First-principles data

| Compound | Symmetry | System | Theory | Remark | Result | experiment |
|---|---|---|---|---|---|---|
| ordered Zn₀.₅Hg₀.₅S₀.₅Se₀.₅ | P3m1, #156 | at a pressure of 0.5 GPa | GLLB-SC | - | directional harmonic mean hole mass ⟨1/mh*⟩⁻¹ 0.214 mₑ | - |
| ordered MoSe₀.₇₅S₁.₂₅ | Cm, #8 | (100) biaxial strain, ε = -3.6% | r²SCAN+rVV10 | - | directional harmonic mean hole mass ⟨1/mh*⟩⁻¹ 1.076 mₑ | - |
| half-Heusler ZrCoSb | - | - | PBEsol | - | directional harmonic mean hole mass ⟨1/mh*⟩⁻¹ 1.225 mₑ; Voigt–Reuss–Hill shear modulus 84.89 GPa; E_Hill 214.2 GPa; elastic stiffness constant C11 293.4 GPa; elastic stiffness constant C12 78.01 GPa | Young's modulus 201 GPa |
| sphalerite ZnSe | - | under uniaxial strain of -1% in the [001] direction | LDA | - | directional harmonic mean hole mass ⟨1/mh*⟩⁻¹ 0.197 mₑ | unstrained ZnSe (zincblende, F-43m): hole mass 0.6 m_e (300 K) |
| antifluorite Li2Se | Fm-3m | at 1.5 GPa | PBE+D3 | - | directional harmonic mean hole mass ⟨1/mh*⟩⁻¹ 0.555 mₑ | - |
| ordered Mg₀.₅Zn₀.₅O | R-3m, #166 | - | rSCAN | - | directional harmonic mean hole mass ⟨1/mh*⟩⁻¹ 1.099 mₑ | - |
| KBaHfNbO₆ | F-43m, #216 | - | r2SCAN | doubtful | directional harmonic mean hole mass ⟨1/mh*⟩⁻¹ 1.411 mₑ | - |
| cubic SrF₂ | Fm-3m, #225 | at a pressure of 20 GPa | PBE | doubtful | directional harmonic mean hole mass ⟨1/mh*⟩⁻¹ 2.941 mₑ | - |
| ordered Mg₀.₁₂₅Cd₀.₁₂₅Zn₀.₇₅O | Cm, #8 | - | LAK | - | directional harmonic mean hole mass ⟨1/mh*⟩⁻¹ 0.681 mₑ | - |
| rock-salt KCl | Fm-3m | at 2 GPa | PBEsol | - | directional harmonic mean hole mass ⟨1/mh*⟩⁻¹ 1.402 mₑ; Voigt–Reuss–Hill shear modulus 11.57 GPa; E_Hill 30.54 GPa; elastic stiffness constant C11 67.67 GPa; elastic stiffness constant C12 8.44 GPa | KCl (Fm-3m) at ambient pressure: shear modulus 10.2 GPa (polycrystal, 99% dense), Young's modulus 24 GPa (298 K, forged single crystal), C12 7.05 GPa (adiabatic); KCl (rock-salt, Fm-3m) at ambient pressure: C11 39.8 GPa (single crystal, 293 K) |
| ordered Ga₀.₅In₀.₅N | P-4m2, #115 | - | PBEsol | doubtful: the gap is so narrow that the bands may be inverted | directional harmonic mean hole mass ⟨1/mh*⟩⁻¹ 0.109 mₑ | - |
| Li₂ZrN₂ | P-3m1, #164 | +1.6% (0001) biaxial strain, out-of-plane dimension fixed | PBEsol | - | directional harmonic mean hole mass ⟨1/mh*⟩⁻¹ 0.490 mₑ; strain energy 6.577 meV per atom; average in-plane stress (σxx + σyy)/2 (tensile > 0) 6.486 GPa | - |
| ScF₃ | Pm-3m, #221 | - | AM05 | doubtful | directional harmonic mean hole mass ⟨1/mh*⟩⁻¹ 3.722 mₑ | - |
| Na₄H₃Cl | Pm-3m, #221 | - | PBE | - | directional harmonic mean hole mass ⟨1/mh*⟩⁻¹ 1.407 mₑ; Voigt–Reuss–Hill shear modulus 16.44 GPa; E_Hill 39.78 GPa; maximum phonon frequency at Γ (simulation cell) 655.6 cm^-1; excess enthalpy over a mechanical mixture of Fm-3m NaCl and Fm-3m NaH 69.13 meV per atom; ν_VRH 0.210 | - |
| zinc blende GaSb | F-43m, #216 | - | MS2 | - | directional harmonic mean hole mass ⟨1/mh*⟩⁻¹ 0.062 mₑ | hole mass 0.4 m_e (298 K) |
| zinc-blende ZnS | F-43m | at 2.5 GPa | PBEsol | - | directional harmonic mean hole mass ⟨1/mh*⟩⁻¹ 0.358 mₑ; Voigt–Reuss–Hill shear modulus 34.18 GPa; E_Hill 91.13 GPa; elastic stiffness constant C11 118.0 GPa; elastic stiffness constant C12 77.51 GPa | ZnS (zinc blende, F-43m) at ambient pressure: Young's modulus 74.5 GPa, C11 98.1 GPa, C12 62.7 GPa; ZnS (zincblende, F-43m) at ambient pressure: hole mass 0.59 m_e (300 K); ZnS (β, F-43m) at ambient pressure: shear modulus 31.2 GPa |
| ordered Ga₀.₅Al₀.₅Sb | P-4m2, #115 | - | LDA | - | directional harmonic mean hole mass ⟨1/mh*⟩⁻¹ 0.097 mₑ | - |
| rock-salt BaS | Fm-3m | +1% biaxial strain in the (001) plane, other dimensions held | PBEsol | - | directional harmonic mean hole mass ⟨1/mh*⟩⁻¹ 0.555 mₑ; strain energy 2.141 meV per atom; average in-plane stress (σxx + σyy)/2 (tensile > 0) 1.139 GPa | - |
| zinc blende GaAs | - | - | PBEsol | - | directional harmonic mean hole mass ⟨1/mh*⟩⁻¹ 0.066 mₑ; Voigt–Reuss–Hill shear modulus 42.95 GPa; E_Hill 106.8 GPa; elastic stiffness constant C11 109.1 GPa; elastic stiffness constant C12 49.45 GPa; elastic stiffness constant C44 54.82 GPa | hole mass 0.45 m_e (300 K), shear modulus 46.6 GPa, Young's modulus 124 GPa, C11 119 GPa (300 K), C12 53.8 GPa (cubic, single crystal), C44 59.44 GPa (single crystal, 300 K) |
| nantokite (CuCl) | - | - | GFN1-xTB (tight binding) | - | directional harmonic mean hole mass ⟨1/mh*⟩⁻¹ 2.398 mₑ | hole mass 1.8 m_e (single crystal) |
| Ag2PtCl6 | Fm-3m | - | SCAN | - | directional harmonic mean hole mass ⟨1/mh*⟩⁻¹ 1.714 mₑ | - |
| AlTaO₄ | Cmc2₁, #36 | - | PBE | doubtful | directional harmonic mean hole mass ⟨1/mh*⟩⁻¹ 1.335 mₑ | - |
| Li2TaNbO6 | R3 | - | GLLB-SC | - | directional harmonic mean hole mass ⟨1/mh*⟩⁻¹ 2.615 mₑ | - |
| 2H-SnS₂ | - | (0001) biaxial strain, ε = -1% | r²SCAN+D3(BJ) | doubtful | directional harmonic mean hole mass ⟨1/mh*⟩⁻¹ 1.596 mₑ | - |